Computed values

We ran r2SCAN on orthorhombic CuScSnTe₂Se (Cmcm, orthorhombic) and found that its computed direct gap Eg^dir is 1.04 eV and its computed electronic band gap Eg with SOC included is 0.73 eV.
We ran HSE06 on triclinic CsPuH₂Br₈ (P1̄, triclinic) and found that its computed direct gap Eg^dir is 1.54 eV.
We ran HSE06 on monoclinic C₁₄H₈I₂N₄ (P2₁/c, monoclinic) and found that its computed direct gap Eg^dir is 3.12 eV, its computed electronic band gap Eg with SOC included is 2.85 eV and its computed min. direct gap (incl. SOC) is 2.85 eV.
When tetragonal Na₂CdGeS₄ (I4̄, tetragonal) is calculated with HSE06, the computed direct gap Eg^dir is 3.41 eV and the computed electronic band gap Eg with SOC included is 3.40 eV.
We ran r²SCAN+rVV10 on monoclinic palladium plutonium chloride PdPuCl₆ (C2/m, monoclinic) and found that its computed direct gap Eg^dir is 0.87 eV and its computed electronic band gap Eg with SOC included is 0.86 eV.
We ran HSE06 on monoclinic Na₄MgSi₂Se₆ (C2, monoclinic) and found that its computed direct gap Eg^dir is 3.78 eV and its computed electronic band gap Eg with SOC included is 3.70 eV. As measured, it has a band gap of 2.85 eV (UV-vis-NIR diffuse reflectance) and a band gap of 2.85 eV (monoclinic).
We ran r2SCAN on swedenborgite (NaBe₄SbO₇) and found that its computed direct gap Eg^dir is 4.57 eV and its computed electronic band gap Eg with SOC included is 4.58 eV.
We ran HSE06 on monoclinic Be(NH₃)₂Cl₂ (P2₁/c, monoclinic) and found that its computed direct gap Eg^dir is 6.87 eV and its computed electronic band gap Eg with SOC included is 6.85 eV.